the Ni2B(110)/InBi(001) interface was studied in r2SCAN+rVV10, where its work of separation equals 2.67 J/m², its shortest distance across equals 2.56 Å and its contact potential equals 0.32 eV.

ReO3-type HfCaF6 was studied in r2SCAN, where its static dielectric constant equals 5.2.

Within r2SCAN+rVV10, amorphous Hf38Ba37Zr25 oxide (remark: a learned potential made the glass; this method failed its lab check; its conductivities tend to be low) is found to have a Allen-Feldman thermal conductivity (100 K) of 0.333 W/(m K), a Allen-Feldman thermal conductivity (150 K) of 0.435 W/(m K), a Allen-Feldman thermal conductivity (200 K) of 0.509 W/(m K), a Allen-Feldman thermal conductivity (250 K) of 0.561 W/(m K), a Allen-Feldman thermal conductivity (400 K) of 0.642 W/(m K) and a Allen-Feldman thermal conductivity (500 K) of 0.666 W/(m K).

Fr2AgBiF6 (francium silver bismuth fluoride) [No. 225] was studied in r2SCAN shifted to the HSE06 gap + SOC, where its refractive index at long wavelengths equals 1.71, its electronic permittivity equals 2.93, its refractive index at 589 nm equals 1.75, its Abbe number equals 28, its onset of direct absorption at 1 per μm equals 4.53 eV and its calculated onset above band gap equals 0.57 eV.

When GaLiO2 (Pna21) is measured, the thermal conductivity is 17 W/(m K) (single crystal, 295 K, 3-omega). Within r2SCAN, alpha-GaLiO2 (at a temperature of 300 K) is found to have a lattice thermal conductivity (a) of 13 W/(m K), a lattice thermal conductivity (b) of 13 W/(m K) and a lattice thermal conductivity (c) of 6.2 W/(m K).

Within r2SCAN, Ti4TaIn intermetallic [No. 12] is found to have a quadrupole coupling size (In) of 89.5 MHz and a highest NQR line (In) of 14.2 MHz.

the W2C(010)/Cu3Al(100) interface was studied in r2SCAN+rVV10, where its work of separation equals 4.06 J/m², its shortest distance across equals 2.04 Å and its contact potential equals -0.13 eV.

A (10-10)-oriented surface of LaYAg2Sn2 intermetallic [No. 156] (terminated by Ag (out of AgSn), with AgSn beneath) was studied in r2SCAN, where its work function equals 3.98 eV.

Within r2SCAN+U, Ac2FeNpO8 (actinium iron neptunium oxide) [No. 2] is found to have an energy above hull of 112 meV/atom, a density of 7.98 g/cm³ and a formation energy with spin-orbit coupling of -2.962 eV/atom.

La5Au3Al17 [I4mm] was studied in r2SCAN, where its states at Fermi level with spin-orbit coupling equals 0.27 per eV per atom.

amorphous In–As–Te (12 at.% In, 38 at.% As and 50 at.% Te) was studied in r2SCAN+rVV10 (remark: a learned potential made the glass), where its density equals 5.45 g/cm³.

Within r2SCAN+rVV10, TiRh2Al5 intermetallic [No. 8] is found to have a volume of 14.7 Å³ per atom.

KAg3O2 [Ibam] was studied in r2SCAN, where its volume equals 18.1 Å³ per atom.

Within r2SCAN, V4ZnGeC2 [P-6m2] is found to have a states at the Fermi level of 0.56 per eV per atom.

Within r2SCAN, a neutral Ni vacancy in Y3Ni6Al2 [Im-3m] (Ni-rich) is found to have a formation energy of 1.75 eV.

Within r2SCAN+rVV10, Tb5Se6 (terbium selenide) [No. 12] is found to have a volume of 25.6 Å³ per atom.